DFT results

Formula; Symmetry; Theory; Luminescence energy of divalent manganese [eV]
Ca5(AsO4)3(OH); P63; a hybrid's calculation of manganese's light (HSE06 ΔSCF on r²SCAN+U's structure, scaled to measurement); 2.066
trigonal MgGeTeO6; P312; a hybrid's calculation of manganese's light (HSE06 ΔSCF on r²SCAN+U's structure, scaled to measurement); 2.132